DFT results

Q: What does PBEsol give for silver cadmium aluminum selenide (AgCd₂AlSe₄) (space group Cm)?
A: The computed bandgap energy is 0.2 eV.

Task: estimate the r2SCAN result for Ga₂CaSiO₆ (space group C2/c).
Answer: electron effective mass along a direction 4° from [001] 0.39 m₀, electron mass in a direction 4° away from the perpendicular to the b–c plane 0.46 m₀ and electron effective mass along [010] 0.47 m₀

Task: estimate the HSE06 result for Ba2MnTeO6 (space group Fm-3m).
Answer: largest atom-resolved magnetic moment 4.25 Bohr magnetons, μ_0M_s 0.00 T and magnetic energy difference ΔE = E_other − EFM (lowest-energy other order) -23 meV per magnetic atom
When it is measured, the ordered moment is 4.34 μB (for Mn, 2.1 K, neutron powder diffraction).

Q: What does HSE06 give for Ca4IrO6 (space group R-3c)?
A: The ε_inf is 4.33, the index of refraction (n) is 2.08, the refractive index anisotropy (Δn) is 0.025, the sub-gap reflectivity R is 0.123 and the electronic contribution to the polarizability is 17.6 Å³ per formula unit.

Q: What does r2SCAN+D3(BJ) give for AlSBr (space group C2/m)?
A: The energy per atom referenced to the P21/m structure is -8.57 meV atom⁻¹.

Q: What does PET-MAD-S 1.6 (machine-learned potential) give for the point defect B_C in AlZr₃C₂ MAX phase (1 out of 16)?
A: The substitution energy E_sub is 1.4 eV.

Q: What does r2SCAN+rVV10 give for glassy 47.3TiO₂-21.2Y₂O₃-31.5ZrO₂ (mol%) (remark: a learned potential made the glass; this method failed its lab check; its conductivities tend to be low)?
A: The AF thermal conductivity at 100 K is 0.488 W/(m·K), the AF thermal conductivity at 150 K is 0.690 W/(m·K), the AF thermal conductivity at 200 K is 0.834 W/(m·K), the AF thermal conductivity at 250 K is 0.936 W/(m·K), the AF thermal conductivity at 400 K is 1.10 W/(m·K) and the AF thermal conductivity at 500 K is 1.15 W/(m·K).

Task: estimate the r2SCAN+rVV10 result for the IrO₂(110)–single-layer PdSe₂ interface.
Answer: work of adhesion W_adh for rigid separation 0.957 J m⁻², interfacial separation d_int 1.74 angstrom, work function Φ of the contact 6.04 eV and shift of the vacuum level caused by the 2D overlayer -0.959 eV

Task: estimate the HSE06 result for the point defect Al_Sn in strontium tin vanadium oxide (SrSnV₂O₈) (space group C2/c).
Answer: ε(+/-) − Ev 1.06 eV and Ec − ε(+/-) 3.79 eV

Q: What does r2SCAN give for intermetallic Zr₄PdAl (space group I422) (remark: metallic, and in good metals electrons carry most of the heat)?
A: The K/μ is 6.47, the longitudinal sound velocity is 4.56 km/s, the shear-wave speed cs is 1.63 km/s, the average elastic wave velocity vm is 1.86 km/s, the Debye temperature θD is 202 K and the κ_min is 0.58 W/(m·K).

Q: What does Boltzmann equation in r2SCAN give for CaRuO4 (space group P2/c) (remark: without scattering by spins)?
A: The max-to-min anisotropy ratio of the phonon thermal conductivity at 300 K from r²SCAN BTE calculations is 1.59, the lowest directional κL at 300 K (r2SCAN, phonon BTE) is 2.95 W/(m·K), the lattice thermal conductivity (κxx + κyy + κzz)/3 at 300 K (r2SCAN, BTE) is 3.74 W/(m·K) and the mean phonon thermal conductivity κph at 300 K and 50 nm grain size calculated with the r2SCAN functional is 2.7 W/(m·K).

Q: What does r2SCAN give for intermetallic La₂Ag₃Au (space group Pmm2)?
A: The density of states at the Fermi level with spin-orbit coupling is 0.73 per eV per atom.

Q: What does HSE06 give for C₂₂H₂₈Cl₆O₉ (space group R3m)?
A: The computed bandgap energy is 5.6 eV.

Task: estimate the r2SCAN+rVV10 result for a vertical GaSe/BiOBr heterostructure of monolayers.
Answer: binding energy Eb 11.5 meV/Å^2 and interface spacing 3.54 angstrom

Q: What does r2SCAN+rVV10 give for ordered Zr₀.₅Ti₀.₅S₂ (space group C2/m)?
A: The E above hull is 24 meV atom⁻¹, the cohesive energy of the solid is 5.50 eV/atom and the crystallographic density Dx is 3.51 g/cc.

Q: What does r2SCAN give for yttrium nickel germanide (YNi₆Ge₄) (space group P6̄m2) (remark: metallic, and in good metals electrons carry most of the heat)?
A: The electronic thermal conductivity from the Wiedemann–Franz law at 300 K is 20 W/(m·K), the K/μ is 2.72, the longitudinal sound velocity is 5.46 km/s, the shear-wave speed cs is 2.71 km/s, the average elastic wave velocity vm is 3.04 km/s, the Debye temperature θD is 381 K and the κ_min is 1.1 W/(m·K).